Calculated properties

r²SCAN+rVV10 predicts that amorphous SiO2–Na2O–ZnO (86.5 mol% SiO2, 8.1 mol% Na2O, 5.4 mol% ZnO) (remark: a learned potential made the glass) has a harmonic lattice specific heat CV at 100 K of 0.292 J/(g K), a harmonic lattice specific heat CV at 150 K of 0.439 J/(g K), a harmonic lattice specific heat CV at 200 K of 0.560 J/(g K), a harmonic lattice specific heat CV at 250 K of 0.659 J/(g K), a harmonic lattice specific heat CV at room temperature of 0.743 J/(g K) and a harmonic lattice specific heat CV at 400 K of 0.869 J/(g K).
r²SCAN+rVV10 gives Sc5Ti3N8 (space group No. 166) a shear modulus of 192 GPa and a Young's modulus of 458 GPa.
r²SCAN+rVV10 gives wurtzite-stannite Ag2HgSnSe4(110) surface a specific surface energy of 0.29 J/m^2.
DFT (PBEsol) predicts that TiFeCuIn (space group No. 216) (remark: not the ground state) has a ΘD (elastic) of 333.1 K.
HSE06 hybrid DFT gives Na2MoO2Te2 (space group C2/c) a B0 of 12 GPa.
HSE06 hybrid DFT predicts that TaCo2Al (space group Fm-3m) (-2.25% uniaxial strain along [110], other dimensions held) (remark: without LO-TO splitting) has a top zone-centre optical mode of 344 1/cm.
r2SCAN meta-GGA predicts that Mg3SnSeTe3 (space group No. 160) has a cell length a of 4.214 angstrom, a c of 41.45 angstrom, a density of 5.107 g cm⁻³ and an average nearest-neighbor distance ⟨dNN⟩ of 2.932 angstrom.
r²SCAN+rVV10 with HSE06 band edges predicts that the point defect Vac_O in laurionite-type barium hydroxide iodide (in the growth limit that most favours this defect) has a defect formation enthalpy with the Fermi energy at midgap of 1.46 eV.
r2SCAN meta-GGA gives BaSr2H6 (space group No. 71) a DOS effective mass md* of the conduction band of 1.1 m0, an effective density of states at the conduction band edge at room temperature of 2.9e+19 cm^-3, an energy difference between the first and second conduction bands of 0.84 eV, an effective mass of a hole (m*h) of 0.42 m0, a hole DOS mass mdh of 0.41 m0 and a valence-band effective DOS at room temperature of 6.5e+18 cm^-3.
r²SCAN+rVV10 predicts that Rb3NaTh3S8 (space group No. 166) has a me* of 1.30 m0.
r2SCAN meta-GGA gives La2ScPt4Al3 (space group No. 115) an unscreened plasma energy of the conduction electrons of 4.03 eV, a lowest principal unscreened plasma frequency of 2.34 eV, a ħω of the lowest plasmon of 12.13 eV, a LSPR quality factor −ε′/ε″ (λ = 633 nm) of 0.14, a solar absorptance of an opaque sample of 42 % and a visible light transmission (VLT) through a 10 nm film of 34 %.
r2SCAN meta-GGA predicts that ZnHfN2 (space group I-42d) has a dimensionless Fröhlich coupling strength for electrons of 0.766, an electron polaron binding energy Ep of 59 meV, a polaron-renormalized electron effective mass of 0.71 m0 and a mean polar LO phonon energy of 77 meV.
r2SCAN meta-GGA predicts that SrTa2O6 (space group C2/m) (at 300 K) has an a-axis phonon thermal conductivity κph of 6.1 W/m-K, a LTC along the b-axis of 11 W/m-K and a c-axis phonon thermal conductivity kph of 4.2 W/m-K.
HSE06 + spin-orbit coupling predicts that holes in BaLaAgTeS2 (space group No. 63) has a thermoelectric power (TEP) at 600 K with doping of 1e+18 per cubic centimetre of 598 μV K⁻¹, a thermoelectric power (TEP) at 600 K with doping of 1e+19 per cubic centimetre of 400 μV K⁻¹, a thermoelectric power (TEP) at 600 K with doping of 1e+20 per cubic centimetre of 204 μV K⁻¹ and a thermoelectric power (TEP) at 600 K with doping of 1e+21 per cubic centimetre of 48 μV K⁻¹.
DFT (PBEsol) gives Ruddlesden-Popper SrLa2Al2O7 a net spin moment of 0.00 μB per atom.
r2SCAN meta-GGA gives KNd2CuS4 (space group No. 63) an average on-site IFC (K) of 28 N/m, an average on-site IFC (Nd) of 131 N/m, an average on-site IFC (Cu) of 52 N/m and an average on-site IFC (S) of 102 N/m.
r2SCAN meta-GGA predicts that Ba2Ru3O9 (space group No. 197) has a density of 5.76 g cm⁻³, a formation energy ΔEcp relative to the most competing phases of -6 meV/atom, a cohesive energy of the solid of 5.27 eV per atom and a total density of states (TDOS) at EF of 0.12 per eV per atom.
PET-OMat-S (machine-learned potential) gives AcAg2BSe3S (space group No. 1) a lowest zone-center optical phonon frequency (negative if imaginary) of 37.76 1/cm.
r²SCAN+rVV10 predicts that C7H11NO3S (space group No. 9) has a shortest C–H distance of 1.09 angstrom, a shortest C–O distance of 1.44 angstrom, a shortest O–S distance of 1.44 angstrom and a shortest C–N distance of 1.46 angstrom.
r2SCAN meta-GGA gives ZrFe4Al (space group F-43m) an unscreened plasma energy of the conduction electrons of 3.24 eV, a solar absorptance of an opaque sample of 40 %, a visible light transmission (VLT) through a 10 nm film of 21 % and a mean interband ε″ (800–2500 nm) of 51.
HSE06 hybrid DFT gives CeNdN2 (space group No. 166) (remark: 4f levels left out) a calculated band gap Eg of 0.00 eV.
r2SCAN meta-GGA gives La2CuAu3 (space group No. 69) a density of states at the Fermi level with spin-orbit coupling of 0.63 per eV per atom.
r²SCAN+rVV10 predicts that DySI(001) surface (space group No. 59) (terminated by I over Dy) has an outward relaxation of surface I atoms relative to the slab center of 0.02 angstrom.
r²SCAN+rVV10 with HSE06 band edges predicts that Mo0.25W0.75S2 on WSTe has a CBM of Mo0.25W0.75S2 relative to WSTe of -0.896 eV.
r²SCAN+U predicts that GaCrWO6 (space group No. 102) has a Ga c-axis RMS displacement at 298 K of 0.054 angstrom, an rms thermal displacement of Ga atoms normal to the c axis at 298 K of 0.067 angstrom, a Cr c-axis RMS displacement at 298 K of 0.050 angstrom, an rms thermal displacement of Cr atoms normal to the c axis at 298 K of 0.056 angstrom, a W c-axis RMS displacement at 298 K of 0.048 angstrom and an rms thermal displacement of W atoms normal to the c axis at 298 K of 0.053 angstrom.
r²SCAN+rVV10 predicts that C14H14IN3O3S (space group No. 2) has a formation energy per atom of -0.15 eV per atom.
r²SCAN+rVV10 predicts that NbPS6 (space group No. 142) has an effective mass of electrons in the (001) plane of 7.5 m0 and an electron effective mass along the c axis of 0.63 m0.
PBE0 predicts that TlBiS2 (space group R-3m) has an average volume per atom of 27.3 A^3/atom. In the lab, TlBiS2 (R-3m) shows a volume of 26.59 Å³/atom (295 K, diffraction).
r²SCAN+rVV10 shifted to the HSE06 gap gives BaAg2GeSe2S2 (space group No. 42) a refractive index n along [100] at λ = 589 nm of 2.80, an index of refraction for b-polarized light (589 nm) of 2.87 and a refractive index along the c axis at 589 nm of 2.58.
r²SCAN+rVV10 predicts that the 121Sb Mössbauer spectrum of CsSnSbS3 (space group P21/m) has a Sb Mössbauer isomer shift with respect to InSb of -4.87 mm/s, an eQV_zz(Sb) of 12.79 mm/s, a main component Vzz of the EFG tensor at Sb of -29.2 ×10²¹ V/m² and an antimony electric field gradient (EFG) asymmetry parameter of 0.01.
r2SCAN meta-GGA predicts that La3BiO3 (space group No. 12) has a C44 of 38.8 GPa, a C55 of 35.6 GPa, a C66 of 34.5 GPa, a C15 of 4.6 GPa, a C25 of 2.3 GPa and a C35 of -10.0 GPa.
r²SCAN shifted to the HSE06 gap + spin-orbit coupling gives C8H20I4N2O2Pb (space group No. 15) a refractive index along the c axis at 589 nm of 2.08, an index of refraction for b-polarized light (589 nm) of 2.13 and a refractive index at 589 nm normal to the bc plane of 2.19.